DFT results

Zn3Ge (Pm-3m), on the lattice of Cu3Ge
functional: PBEsol
electron-phonon coupling constant λ: 0.359
electrons' mean free path at 300 K: 18.69 nm

Ta2CN (Cmc2_1)
functional: r2SCAN
electron-phonon coupling constant λ: 0.529
electrons' mean free path at 300 K: 4.195 nm

MnP-type WP (Pnma)
functional: PBEsol
electron-phonon coupling constant λ: 0.431
electrons' mean free path at 300 K: 4.919 nm
lab value: electron–phonon coupling constant = 0.453 (single crystal, by McMillan's formula, McMillan formula)

Ru3V (Pm-3m)
functional: PBEsol
electron-phonon coupling constant λ: 0.915
electrons' mean free path at 300 K: 3.869 nm

W5Mo3 (Pmm2), on the lattice of Nb3W5
functional: PBEsol
electron-phonon coupling constant λ: 0.309
electrons' mean free path at 300 K: 8.420 nm

HfTa2C3 (Immm), on the lattice of Ta2TiC3
functional: r2SCAN
electron-phonon coupling constant λ: 0.560
electrons' mean free path at 300 K: 7.105 nm

CuAg3 (Pm-3m), on the lattice of PdAg3
functional: r2SCAN
electron-phonon coupling constant λ: 0.210
electrons' mean free path at 300 K: 29.20 nm

MAX-phase V2CGe, +1.12% shear strain between [1-100] and [11-20]
functional: PBEsol
electron-phonon coupling constant λ: 0.439
electrons' mean free path at 300 K: 4.925 nm

Rh2ZrSc (Fm-3m)
functional: PBEsol
remark: doubtful
electron-phonon coupling constant λ: 0.601
electrons' mean free path at 300 K: 4.834 nm